Computed values

* ZrPo in P6_3/mmc, hexagonal, +1% [1-100] uniaxial strain: HSE06 hybrid DFT volume 26 Å³/atom; vs experiment: unstrained ZrPo (P63/mmc): volume = 24.30 Å³/atom (diffraction)
* Cd2AuNi in R3m, rhombohedral: PET-OMat-S (machine-learned potential) bulk modulus 83 GPa
* PdRh6Mo in P4/mmm, tetragonal: r2SCAN meta-GGA colour CIELAB (L*) 89, colour CIELAB (a*) 0.00, colour CIELAB (b*) 1, colour CIELAB (C*) 1
* LaC8 in P6/mmm, hexagonal: DFT (PBEsol) elastic constant C33 207.8 GPa, elastic constant C44 20.31 GPa, Poisson's ratio (Hill average) 0.263
* amorphous 18HfO2-7TiO2-75TeO2 (mol%): r2SCAN+rVV10 (remark: a learned potential made the glass) electronic dielectric constant 4.44, static dielectric constant 21.1
* Fe2Sb in R-3m, rhombohedral: r2SCAN meta-GGA volume 16 Å³/atom
* Cd2Ba3As2F4 in I4/mmm, tetragonal: HSE06 hybrid DFT (remark: or more) hole mass in HSE06, in the heaviest direction 50 mₑ
* SrSb2Te6Se4 in C222_1, orthorhombic: HSEsol theoretical band gap 1.0 eV
* InVIr2 in P4/mmm, tetragonal: r2SCAN meta-GGA net moment 0.0 μB/atom
* GaRh5B2 in Immm, orthorhombic: r2SCAN meta-GGA plasma frequency 4.05 eV, rms Fermi velocity 3.44 ×10⁵ m/s, resistivity times mean free path 11.2 ×10⁻¹⁶ Ω m², lowest plasma frequency 3.06 eV, highest plasma frequency 5.47 eV, resistivity times mean free path along best axis 6.44 ×10⁻¹⁶ Ω m²
* CdHCl3 in P2_1/m, monoclinic: HSE06 hybrid DFT theoretical band gap 5.0 eV
* GaScGd in I4/mmm, tetragonal: PET-OMat-S (machine-learned potential) shear modulus (Hill average) 28.39 GPa, Young's modulus (Hill average) 72.31 GPa, elastic constant C11 75.98 GPa, elastic constant C12 40.43 GPa, elastic constant C13 38.59 GPa, elastic constant C33 93.46 GPa
* In2AuY(001) slab in I4/mmm, tetragonal: r2SCAN meta-GGA surface energy 0.9 J/m2
* CrRh6Cu in P4/mmm: r2SCAN meta-GGA field gradient Vzz (Cr) -0.68 ×10²¹ V/m², field gradient's asymmetry (Cr) 0.00, quadrupole coupling size (Cr) 2.48 MHz, highest NQR line (Cr) 1.24 MHz, field gradient Vzz (Cu) -0.04 ×10²¹ V/m²
* Ca2PdCuN in P4/mmm: r2SCAN meta-GGA bulk modulus 81 GPa
* B4C in Cm, monoclinic, at the r2SCAN geometry: CAM-B3LYP theoretical band gap 6.7 eV; vs experiment: B4C (R-3m): band gap = 2.09 eV (optical measurements)
* RhLaSbO6 in P312, trigonal: HSE06 hybrid DFT electronic permittivity 4.55, refractive index 2.13, birefringence 0.235, reflectance below the gap 0.131, electronic polarisability 16.1 Å³ per formula unit
* Os2CeLaP2O2 in P4mm, tetragonal: r2SCAN meta-GGA net moment 0.0 μB/atom
* NiSi3P4 in I-42m, tetragonal: r2SCAN meta-GGA mean longitudinal polar phonon 37 meV
* Ba2BiRuO6 in P63/mmc: r2SCAN meta-GGA energy above hull 26 meV/atom, cohesive energy 4.99 eV/atom, density 7.03 g/cm³, formation energy with spin-orbit coupling -1.973 eV/atom
* Mg3Cu8Ag in P3m1: r2SCAN meta-GGA width of hyperbolic range 0.00 eV, mean interband ε2 from 800 to 2500 nm 35
* a-Sb22Te78: r2SCAN+rVV10 (remark: a learned potential made the glass; this method failed its lab check; its conductivities tend to be low) Allen-Feldman thermal conductivity at 300 K 0.161 W/(m K), thermal diffusivity at 300 K 0.141 mm²/s
* HfCsON in Pca2_1, orthorhombic: r2SCAN meta-GGA mean electron mass 1.20 m_e
* ordered In0.75Ga0.25N(11-20) slab in P6_3mc, hexagonal: r2SCAN+rVV10 surface energy 1.8 J/m2